Compound; Symmetry; System; expt.; Method; V/N [A^3/atom]
Ca3MoO5; P21/c; -; -; DFT (r2SCAN); 13
Sc2CuAl3; Cm; -; -; hybrid DFT (HSE06); 18
Nb3Mo2Au; P4/mmm; -; -; DFT (r2SCAN); 17
Bi3NiMn2O9; C2/c, no. 15; -; -; r2SCAN+U; 12
CoVSe3; Ama2, no. 40; -; -; r2SCAN+rVV10; 22
Li3Y2AlN4; P-3m1, no. 164; -; -; DFT (r2SCAN); 11
InGa3As2Sb2; R3m; -; -; PET-OMat-S (machine-learned potential); 28
pre-perovskite PbTiO3; -; -3.6% uniaxial strain along [001]; unstrained PbTiO3 (I4/m): volume = 14.65 Å³/atom (293 K, diffraction); MACE-MPA-0 (machine-learned potential); 15
Ca2Rh3; Immm; -; -; DFT (r2SCAN); 20
IrSnTe4; C2/m; +4.5% uniaxial strain along [001]; -; DFT (r2SCAN); 29
Nd2Sb; I4/mmm, no. 139; -; volume = 29.85 Å³/atom (298 K, diffraction); r2SCAN+rVV10; 30
NaCu2RuCl8; P-1, no. 2; -; -; r2SCAN+rVV10; 22
InGa2AsBi2; I-4m2, no. 119; -; -; MS-B86bl; 31
Ag2Cu2TiS4; I-42m, no. 121; -; -; DFT (r2SCAN); 20
LuSbO4; P2/c; -; -; MACE-MPA-0 (machine-learned potential); 13
RbBa2PCl2; P-3m1, no. 164; -; -; r2SCAN+rVV10; 35
Ni9BiSb2O3; P-3m1; -; -; DFT (r2SCAN); 13
Li4AgTiSi2O9; P4mm; -; -; DFT (r2SCAN); 11
Nb4V2C3P3; C2/c, no. 15; -; -; DFT (r2SCAN); 13
BaBe(AsO4)F; Cc, no. 9; -; -; DFT (r2SCAN); 13
Ca2SiSe5; Cm, no. 8; -; -; SevenNet-l3i5 (machine-learned potential); 27
ordered HfTa0.5Nb0.5Mn2; P4/mmm, no. 123; 1 + 1 superlattice; -; DFT (PBEsol); 14
RhAs2; P21/c, no. 14; -; -; DFT (r2SCAN); 17
Y5Tl3; P63/mcm, no. 193; -; -; DFT (r2SCAN); 29
Sr2Sn3O8; C2/m, no. 12; -; -; r2SCAN+D3(BJ)-ATM; 15
Na3PS4; I-43m, no. 217; no spin; Na3PS4 (P-421c): volume = 21.44 Å³/atom (300 K, diffraction); r2SCAN+rVV10; 21
Ba2Ag2WTe5; P1, no. 1; -; -; DFT (r2SCAN); 32
gamma-MoC; -; -2% uniaxial strain along [1-100]; -; BEEF-vdW; 10
Ga2Al4N3As3; Cm, no. 8; -; -; DFT (PBEsol); 16
Cu3Ag; P-6m2, no. 187; -; -; PET-MAD-S 1.6 (machine-learned potential); 13
tetragonal SrC2; I4/mmm; -; volume = 19.09 Å³/atom (diffraction); r2SCAN0; 19
YRh3B2; P6/mmm; -; -; hybrid DFT (HSE06); 13